Calculated properties

* chlorothiazide (C7H6ClN3O4S2) (No. 1): r2SCAN+D3(BJ) (remark: doubtful: the cell isn't fully relaxed) cell volume per atom 11.2 Å^3/atom [experimental value: volume 11.34 Å³/atom (130 K, diffraction)]
* Ag2HgSeSiTe3 (No. 1): PET-OMAD-S (machine-learned potential) cell volume per atom 29.0 Å^3/atom
* HfS3Se3Zr2 (No. 1): rVV10 cell volume per atom 24.6 Å^3/atom
* Al5As5GaP (No. 156), -2.4% (0001) biaxial strain: PET-OMAD-S (machine-learned potential) cell volume per atom 21.6 Å^3/atom